We ran r2SCAN meta-GGA on CuNiCa2As2 [P-6m2] and found that its magnitude of the Cu quadrupole coupling constant is 45.8 MHz and its highest NQR transition frequency for Cu is 22.9 MHz.
When C6H12CaCoO12 [C2/c] is calculated with r2SCAN+U+rVV10, the ΔEf is -1.2 eV/atom.
When Mo2Ru4AgAl [R-3m] (-2.4% uniaxial strain along [0001]) is calculated with PET-OMat-S (machine-learned potential), the minimum optical phonon frequency ω_min at the Γ point (imaginary modes negative) is 111.7 cm-1.
When BaCoGe3 [I4mm] is calculated with r2SCAN meta-GGA, the ΔEf is -0.3 eV/atom.
When Ag5Al3 [P-1] is calculated with r2SCAN meta-GGA, the calculated VBM–CBM gap is 0.0 eV.
When Va_Si^× (next to 2 Ge, 1 Si and 1 Sn) in Si4Ge3Sn [Amm2] (cell size N_atoms = 32) is calculated with r2SCAN meta-GGA, the mean outward relaxation of the nearest neighbours around the defect is -0.444 Å and the maximum displacement of a host atom from its unrelaxed position is 1.973 Å.
When MoPd2Au [P4/mmm] is calculated with PBEsol + SOC, the temperature coefficient of resistivity at 300 K is 0.35 % per K, the volume resistivity at 77 K is 1.7 micro-ohm cm, the resistivity of a 8 nm nanowire along the most favorable of the three axes at 300 K is 16 micro-ohm cm, the electronic mean free path λ at T = 300 K weighted by contribution to the current is 13 nm, the Drude momentum relaxation time at 300 K is 13 fs and the Wiedemann–Franz electronic thermal conductivity at 300 K is 76 W/m-K.
When GaHg2CuTe4 [I-4] is calculated with r2SCAN+rVV10, the Ga 4p orbital occupancy per atom is 1.9, the Te 5s orbital occupancy per atom is 1.8, the barycentre of the filled part of the Te 5s band referenced to the valence band edge Ev is -11.63 eV, the Te 5p orbital occupancy per atom is 4.6 and the barycentre of the filled part of the Te 5p band referenced to the valence band edge Ev is -2.98 eV.
When CaPbInCl5 [C2/c] is calculated with r2SCAN+rVV10, the E_hull is 99 meV atom⁻¹, the atomisation energy per atom is 3.57 eV/atom, the theoretical density is 3.49 g/cm^3 and the formation energy with SOC is -1.716 eV/atom.
When VScSbO6 [C2/c] is calculated with r2SCAN+U, the on-site magnetic moment m_V is 0.80 μ_B.
We ran an independent-particle absorption spectrum (r2SCAN, shifted to HSE06's gap) on Y4Si3H4Br4F10 [P-1] and found that its calculated absorption onset relative to the band gap is 0.02 eV, its refractive-index anisotropy at 589 nm is 0.362 and its real refractive index (589 nm) is 1.88.
Measurements on Ga2La (P6/mmm) find a volume of 23.79 Å³/atom (diffraction). When Ga2La [P6/mmm] is calculated with r2SCAN+rVV10, the cell volume per atom is 24 Å^3/atom.
When the (001) surface of ScAgTe2 [P-421m] (18.2 Å film) is calculated with r2SCAN+D3(BJ), the E_vac − E_VBM is 5.1 eV.
When Va_F in TaBaF7 [Pa-3] (24d: 0.1, 0.13, 0.77) is calculated with r2SCAN with HSE06 band edges, the unpaired-electron count n_unp at a net charge of +1 is 0.00 and the unpaired-electron count n_unp at a net charge of 0 is 1.
Experiment gives Si (Fd-3m) a defect level below the conduction band of 0.15 eV (for Cu, donor, interstitial Cu). When Cu_i in diamond cubic silicon is calculated with DD-RSH-CAM, the ε(0/+) − Ev is 1.06 eV and the Ec − ε(0/+) is 0.03 eV.
When Va_O^× (site 4 of 4) in V5Cs2O13 [I4mm] (cell size N_atoms = 40) is calculated with HISS (remark: doubtful), the calculated widest DOS gap near the Fermi level EF is 2.941 eV.